| Compound | Space group | Case | Method | Remark | Result | experiment |
|---|---|---|---|---|---|---|
| ZnRh2Se4 | No. 227 | - | r2SCAN | - | compression modulus 95 GPa | - |
| CaB4S7 | No. 31 | T = 300 K | r2SCAN | - | lattice thermal conductivity (k_L) 2.7 W/(m K); isotopically pure lattice thermal conductivity 2.8 W/(m K); κ_L at 100 nm grain size 2.3 W/(m K); lattice thermal diffusivity α_L 1.4 mm²/s; volumetric heat capacity at constant volume 1.93 MJ/(m³ K); heat-capacity-weighted anharmonic phonon linewidth as a percentage of frequency 2.5 | - |
| Sc2MgZrN | No. 123 | - | r2SCAN | metallic, and in good metals electrons carry most of the heat | B/G ratio 1.34; compressional wave velocity 7.38 km/s; transverse elastic wave velocity v_t 4.51 km/s; average speed of sound 4.98 km/s; T_Debye 563 K; minimum lattice thermal conductivity 1.3 W/(m K) | - |
| GdCu2 | No. 74 | - | PBEsol | - | length of lattice vector a 4.279 Å; b-axis lattice constant 6.755 Å; c-axis length 7.210 Å; ρ_calc 9.062 g/cm³; nearest-neighbor distance averaged over all atoms 2.621 Å; d_min(Cu–first shell) 2.466 Å | a = 4.32, b = 6.858, c = 7.33 Å (orthorhombic, distorted AlB2-type, diffraction, on the paper's own axes) |
| Ca0.5Pb0.5Hf0.5Sn0.5O3/PbTiO3 heterojunction (substrate: PbTiO3(001)) | - | - | a dielectric-dependent hybrid + spin-orbit coupling | this method failed a lab check: barrier for electrons | conduction-band edge of PbTiO3 above that of Ca0.5Pb0.5Hf0.5Sn0.5O3 -1.912 eV | - |
| MgCdTe2 | No. 8 | tellurium on the cadmium site, 2a position with (x, y, z) = (0.75, 0, 0.25) | r2SCAN+rVV10 with HSE06 band edges | - | ZPL (h⁺ capture at q = -1) 1.59 eV; structural relaxation energy after a defect of charge -1 captures a hole 0.85 eV; average phonon energy for hole capture in charge state -1 10 meV; lower-bound estimate of the Huang–Rhys parameter S for hole trapping in charge state -1 83.0; classical barrier for nonradiative hole capture in charge state -1 0.16 eV; PL peak position for radiative hole capture by the -1 charge state 0.75 eV | - |
| PtIn4 | No. 229 | - | TPSS | - | volume per atom 25 Å3/atom | - |
| Rb2Ag2TiSe4 | No. 21 | - | r2SCAN+rVV10 | - | Rb 4p orbital occupancy per atom 6.0; Rb 4p-band center vs. VBM (occupied states) -11.12 eV; Ag 4d orbital occupancy per atom 9.8; Ag 4d-band center vs. VBM (occupied states) -3.78 eV; Ti 3d orbital occupancy per atom 2.8; Ti 3d-band center vs. VBM (occupied states) -2.23 eV | - |
| MnScWO6 | P42nm | - | HSE06 | - | maximum absolute local magnetic moment on Mn (atomic-sphere integration) 3.37 μB | - |
| Hg4ZnSe2Te3 | No. 160 | (11-20) plane strained biaxially by -2% | r2SCAN | - | E(ε) − E(0) 5.394 meV atom⁻¹; average in-plane stress (tensile positive) -1.387 GPa | - |
| Al2Si2O7 | C2/m | - | r2SCAN | - | Al 3p orbital occupancy per atom 0.7; Al 3p-band center vs. VBM (occupied states) -3.89 eV; Si 3p orbital occupancy per atom 0.9; Si 3p-band center vs. VBM (occupied states) -4.60 eV; O 2p orbital occupancy per atom 5.2; O 2p-band center vs. VBM (occupied states) -2.78 eV | - |
| InSiTe3 | No. 12 | arsenic substitutional on tellurium, on the 8j site with fractional coordinates 0.24, 0.17, 0.74 | HSE06 | - | transition level ε(+/−) measured from the VBM 0.27 eV; transition level ε(+/−) measured down from the CBM 0.83 eV | - |
| NaI(100)/BaHI(001) heterointerface | - | - | r2SCAN+rVV10 with HSE06 band edges | - | valence-band edge of NaI above that of BaHI -0.615 eV; conduction-band edge of NaI above that of BaHI 0.360 eV | - |
| CsPt2S3 | R-3m | - | HSE06 | - | computed direct band gap 2.21 eV; computed band gap in the presence of spin-orbit coupling 2.09 eV | - |
| SrNbO3(100) grown on ZrRu(110) | - | - | r2SCAN+rVV10 | - | work of separation per unit area 2.65 J m⁻²; shortest film–substrate distance 2.03 Å; work function of SrNbO3 minus that of ZrRu -1.36 eV | - |
| GeS | P63mc | (0001) surface | r2SCAN | - | E_surf 0.0 J m⁻² | - |
| RbTlAgBr6 | No. 5 | - | r2SCAN+rVV10 | - | electron effective mass m* 5.30 m₀ | - |
| BaPt2In | No. 166 | - | r2SCAN | - | average Bader volume of Ba 28.0 Å3; average Bader volume of Pt 27.3 Å3; average Bader volume of In 21.0 Å3 | - |
| SrSn2Te3 | No. 26 | - | r2SCAN+rVV10 shifted to the HSE06 gap | - | refractive index in the long-wavelength limit 3.80; high-frequency dielectric constant ε_∞ 14.4; n at 589 nm 4.66; double refraction at long wavelengths 0.216; birefringence at 589 nm 0.670; photon energy at which the direct absorption coefficient reaches 1 μm⁻¹ 1.25 eV | - |
| θ-tantalum mononitride | - | (10-10) slab | r2SCAN | - | E_surf 3.1 J m⁻² | - |
| Ba2EuB6O12 | R-3 | - | r2SCAN | - | saturation magnetisation μ_0M_s 0.29 T | - |
| CsBiGeS4 | No. 14 | - | r2SCAN shifted to the HSE06 gap + spin-orbit coupling | - | refractive index in the long-wavelength limit 2.53; high-frequency dielectric constant ε_∞ 6.41; n at 589 nm 2.85; double refraction at long wavelengths 0.142; birefringence at 589 nm 0.247; photon energy at which the direct absorption coefficient reaches 1 μm⁻¹ 2.39 eV | - |
| NASICON-type sodium zirconium arsenate | - | - | r2SCAN | - | O 2p orbital occupancy per atom 5.0; O 2p-band center vs. VBM (occupied states) -2.19 eV | - |
| Ni4Rh2Cu3 | No. 12 | - | r2SCAN | - | local magnetic moment on Rh 0.71 μB | - |
| Fd-3m Si(111) on Pmn21 Ag3PSe4(010) | - | - | r2SCAN+rVV10 with HSE06 band edges | - | valence-band edge of Si above that of Ag3PSe4 0.16 eV; conduction-band edge of Si above that of Ag3PSe4 -0.05 eV | - |
| LaPt2GeSb | No. 11 | - | HSE06 | - | computed band gap in the presence of spin-orbit coupling 0.00 eV | - |
| CsAs | No. 189 | - | r2SCAN+rVV10 | - | electron DOS mass m_de 2.7 m₀; effective density of states in the conduction band at 300 K 1.1e+20 cm⁻³; gap to the next-higher conduction band 0.02 eV; hole eff. mass 0.94 m₀; effective hole mass for density of states calculations 1.8 m₀; N_V (300 K) 6e+19 cm⁻³ | - |
| Pt2Ga3/GaN(0001) Schottky contact | - | - | r2SCAN with HSE06 band edges | this method failed its lab check | n-type barrier height 0.94 eV; p-type barrier height 2.21 eV | - |
| 58.8SiO2–17.6K2O–23.5ZnO glass (mol%) | - | - | r2SCAN+rVV10 | a learned potential made the glass; the cells have voids | glass-limit thermal conductivity at 300 K from Cahill's formula 0.77 W/(m K); κ_min (Cahill-Pohl, high-T limit) 0.83 W/(m K); longitudinal sound speed c_L 4.40 km/s; transverse acoustic velocity 2.50 km/s | - |
| RbKBeBr4 | No. 11 | - | HSE06 | - | computed direct band gap 5.80 eV; computed band gap in the presence of spin-orbit coupling 5.73 eV | - |
| Ti2NbCuAl4 | Pmmm | - | SevenNet-0 (machine-learned potential) | - | lowest zone-centre optic mode frequency (negative when imaginary) 81.37 cm^-1 | - |
| calcium gallate (CaGa2O4) | No. 33 | native gallium interstitial | DD-RSH-CAM | further charges may be stable | transition level ε(3+/+) measured from the VBM 4.86 eV; transition level ε(3+/+) measured down from the CBM 1.89 eV; transition level ε(+/0) measured from the VBM 6.71 eV; transition level ε(+/0) measured down from the CBM 0.04 eV | - |